Calculated properties

1. Na2UO3(TeO3) [R3]: r²SCAN E above hull 106 meV per atom, E$_{coh}$ per atom 4.90 eV per atom, mass per unit volume 6.00 g cm⁻³, energy of formation including the spin-orbit interaction -2.226 eV per atom
2. monoclinic C$_8$H$_8$K$_2$O$_8$Zn [C2/c]: r2SCAN+rVV10 E above hull 89 meV per atom, E$_{coh}$ per atom 4.90 eV per atom, mass per unit volume 2.11 g cm⁻³
3. monoclinic PdV$_2$O$_6$ [C2/m]: r²SCAN E above hull 47 meV per atom, E$_{coh}$ per atom 5.40 eV per atom, mass per unit volume 5.05 g cm⁻³
4. monoclinic Cu$_2$MgSiSe$_3$S [Cm]: r²SCAN E above hull 20 meV per atom, E$_{coh}$ per atom 3.78 eV per atom, mass per unit volume 4.43 g cm⁻³
5. monoclinic C$_5$H$_3$ClN$_2$O$_2$ [P2$_1$/c]: r2SCAN+rVV10 E above hull 521 meV per atom, E$_{coh}$ per atom 4.84 eV per atom, mass per unit volume 1.81 g cm⁻³
6. monoclinic TlPbPS$_4$ [P2$_1$/m]: r2SCAN+rVV10 E above hull 0.0 meV per atom, E$_{coh}$ per atom 3.60 eV per atom, mass per unit volume 5.43 g cm⁻³, energy of formation including the spin-orbit interaction -0.493 eV per atom; vs measured: TlPbPS4 (orthorhombic, Pnma): density 5.405 g/cm³ (X-ray density)
7. Cs2CoI4 [Pnma]: r2SCAN+U+rVV10 E above hull 0.0 meV per atom, mass per unit volume 4.39 g cm⁻³, energy of formation including the spin-orbit interaction -1.172 eV per atom
8. monoclinic Ac$_2$OS$_2$ [P2$_1$/c]: r²SCAN E above hull 0.0 meV per atom, E$_{coh}$ per atom 6.15 eV per atom, mass per unit volume 7.04 g cm⁻³, energy of formation including the spin-orbit interaction -2.986 eV per atom
9. 6H-PbI2 [P3m1]: r2SCAN+rVV10 E above hull 0.0 meV per atom, E$_{coh}$ per atom 2.74 eV per atom, mass per unit volume 6.02 g cm⁻³, energy of formation including the spin-orbit interaction -0.645 eV per atom; vs measured: PbI2 (2H, P-3m1): density 6.16 g/cm³; PbI2 (P-3m1): cohesive energy 1.97 eV per atom, formation enthalpy -175 kJ/mol
10. trigonal TlPdRhF$_6$ [P312]: r²SCAN E above hull 26 meV per atom, E$_{coh}$ per atom 3.59 eV per atom, mass per unit volume 5.52 g cm⁻³, energy of formation including the spin-orbit interaction -1.690 eV per atom
11. SrAcScO4 [I4mm]: r²SCAN E above hull 32 meV per atom, E$_{coh}$ per atom 6.51 eV per atom, mass per unit volume 6.64 g cm⁻³, energy of formation including the spin-orbit interaction -3.547 eV per atom
12. hexagonal Cs$_2$BO$_3$ [P6$_3$/mmc]: r²SCAN E above hull 55 meV per atom, E$_{coh}$ per atom 4.66 eV per atom, mass per unit volume 3.95 g cm⁻³
13. rhombohedral Cs$_6$UO$_6$ [R$\bar{3}$]: r2SCAN+rVV10 E above hull 0.0 meV per atom, E$_{coh}$ per atom 4.35 eV per atom, mass per unit volume 5.97 g cm⁻³, energy of formation including the spin-orbit interaction -2.236 eV per atom
14. orthorhombic SrLaCu [Pmma]: r²SCAN E above hull 76 meV per atom, E$_{coh}$ per atom 3.24 eV per atom, mass per unit volume 4.50 g cm⁻³
15. triclinic CsCuAuBr$_6$ [P1]: r2SCAN+rVV10 E above hull 64 meV per atom, E$_{coh}$ per atom 2.62 eV per atom, mass per unit volume 4.97 g cm⁻³, energy of formation including the spin-orbit interaction -0.664 eV per atom
16. rhombohedral RbNaB$_2$Cl$_8$ [R$\bar{3}$m]: r2SCAN+rVV10 E above hull 12 meV per atom, E$_{coh}$ per atom 3.64 eV per atom, mass per unit volume 2.43 g cm⁻³
17. tetragonal RbMgBrCl$_2$ [P4/mmm]: r2SCAN+rVV10 E above hull 17 meV per atom, E$_{coh}$ per atom 3.49 eV per atom, mass per unit volume 3.29 g cm⁻³
18. zircon-type ThGeO$_4$: r²SCAN E above hull 0.0 meV per atom, E$_{coh}$ per atom 6.55 eV per atom, mass per unit volume 7.09 g cm⁻³, energy of formation including the spin-orbit interaction -3.016 eV per atom; vs measured: density 7.16 g/cm³ (zircon (β), X-ray density)
19. C20H26FNO2 [P1]: r2SCAN+rVV10 E above hull 165 meV per atom, E$_{coh}$ per atom 4.72 eV per atom, mass per unit volume 1.28 g cm⁻³
20. Ca8As3PI4 [R-3m]: r2SCAN+rVV10 E above hull 1 meV per atom, E$_{coh}$ per atom 3.92 eV per atom, mass per unit volume 3.74 g cm⁻³, energy of formation including the spin-orbit interaction -1.643 eV per atom
21. LuBi3O6 [R-3]: r²SCAN E above hull 67 meV per atom, E$_{coh}$ per atom 4.68 eV per atom, mass per unit volume 8.83 g cm⁻³, energy of formation including the spin-orbit interaction -1.727 eV per atom
22. KPbYCl6 [P-31c]: r2SCAN+rVV10 E above hull 44 meV per atom, E$_{coh}$ per atom 3.99 eV per atom, mass per unit volume 3.19 g cm⁻³, energy of formation including the spin-orbit interaction -2.154 eV per atom
23. monoclinic ThSe$_3$ [P2$_1$/m]: r2SCAN+rVV10 E above hull 6 meV per atom, E$_{coh}$ per atom 5.18 eV per atom, mass per unit volume 6.70 g cm⁻³, energy of formation including the spin-orbit interaction -1.567 eV per atom; vs measured: density 6.69 g/cm³ (ZrSe3 type, directly measured, not X-ray)
24. orthorhombic BaSrPb$_2$O$_6$ [Pmc2$_1$]: r²SCAN E above hull 9 meV per atom, E$_{coh}$ per atom 4.57 eV per atom, mass per unit volume 7.97 g cm⁻³, energy of formation including the spin-orbit interaction -1.865 eV per atom